First-principles data

zinc telluride (F-43m, #216), at 3 gigapascals by DFT (PBEsol) -> a 5.965 Å, density 6.038 g/cm^3, mean nearest-neighbour (NN) spacing 2.583 Å, minimum first-shell distance around Te 2.583 Å, maximum first-shell bond length around tellurium 2.583 Å, volume change -4.822 % [experimental value: ZnTe (cubic, F-43m) at ambient pressure: a = 6.1 Å; ZnTe (sphalerite, F-43m) at ambient pressure: density = 5645 kg/m³]
InSbTe3, 2D form by DFT (PBEsol) -> a 4.238 Å, lattice constant b 7.313 Å, mean nearest-neighbour (NN) spacing 2.939 Å, thickness between the outermost atoms 7.053 Å, average distance between Te and its 3 nearest neighbours 2.978 Å
AlBAs2 (R3m), +1.6% biaxial strain in the (0001) plane by DFT (PBEsol) -> a 3.737 Å, lattice parameter c 18.49 Å, density 4.179 g/cm^3, mean nearest-neighbour (NN) spacing 2.193 Å, minimum first-shell distance around As 2.074 Å, maximum first-shell bond length around arsenic 2.463 Å
hcp lithium, under uniaxial strain of -3% in the [0001] direction by DFT (PBEsol) (remark: doubtful: the k-mesh, or the interpolation on it, may be too coarse) -> a 3.060 Å, lattice parameter c 4.925 Å, mean nearest-neighbour (NN) spacing 3.031 Å, minimum first-shell distance around Li 3.031 Å, maximum first-shell bond length around lithium 3.060 Å, mean ε_trans 0.896 % [experimental value: unstrained Li (β (A3, hcp), P63/mmc): a = 3.111 Å (below 78 K)]
SrPbHf2O6 (Pmm2, #25), (001) in-plane biaxial strain of +3% by DFT (PBE) -> a 4.265 Å, lattice constant b 8.549 Å, lattice parameter c 4.114 Å, density 8.279 g/cm^3, mean nearest-neighbour (NN) spacing 2.199 Å, minimum first-shell distance around Sr 2.809 Å
Hf2Sn2S3Se5 (Pm, #6) by r2SCAN+D3(BJ) -> a 6.525 Å, lattice constant b 3.727 Å, lattice parameter c 12.26 Å
ScInN2 (P-4m2, #115), under uniaxial strain of +2.4% in the [001] direction by DFT (PBEsol) -> a 3.461 Å, lattice parameter c 4.951 Å, density 5.258 g/cm^3, mean nearest-neighbour (NN) spacing 2.110 Å, minimum first-shell distance around N 2.091 Å, maximum first-shell bond length around nitrogen 2.165 Å
LuAuGe (P63mc, #186) by DFT (PBEsol) -> a 4.381 Å, lattice parameter c 7.023 Å, density 12.65 g/cm^3, mean nearest-neighbour (NN) spacing 2.706 Å, minimum first-shell distance around Au 2.609 Å, maximum first-shell bond length around gold 2.900 Å [experimental value: a = 4.377, c = 7.117 Å (single crystal, 295 K, single-crystal X-ray diffraction)]